Computed values

Within r²SCAN, Ta<sub>4</sub>Nb<sub>4</sub>Au in No. 139 is found to have a states at the Fermi level of 0.78 per eV per atom.
Within r2SCAN+rVV10 shifted to the HSE06 gap, C4H6N11NaO2 in C2/c is found to have a refractive index at 589 nm (at 30° from c) of 1.46, a refractive index at 589 nm (along b) of 1.82 and a refractive index at 589 nm (at 46° from a) of 1.98.
Experiment gives Li2O (antifluorite, Fm-3m) a highest zone-centre phonon of 520 cm⁻¹ (powder, Raman spectroscopy). Within r²SCAN, Li<sub>2</sub>O in No. 136 (remark: without LO-TO splitting) is found to have a highest zone-center phonon frequency of 713 cm-1.
Within r2SCAN+rVV10, Fm-3m NaBr(110)/Cmcm InVO<sub>4</sub>(011), coincidence cell 2 is found to have a work of separation of 0.600 J/m², a shortest distance across of 2.19 Å and an interface dipole of -1.79 eV.
Within r2SCAN+rVV10, CeSiI in P-3m1 is found to have a density of 5.57 g/cm³.
The (001) surface of WMo in Cmmm (ending in W over Mo) was studied in r²SCAN, where its work function equals 4.87 eV.
Within r2SCAN+rVV10, C<sub>6</sub>H<sub>18</sub>CoHgN<sub>4</sub>Sb<sub>2</sub>Se<sub>5</sub> in No. 2 is found to have a sizes of spin moments (with spin-orbit coupling, Co) of 2.41 μB.
K<sub>3</sub>NdDy<sub>2</sub>Se<sub>6</sub> in No. 12 was studied in r2SCAN+rVV10, where its mean electron effective mass equals 0.53 m_e.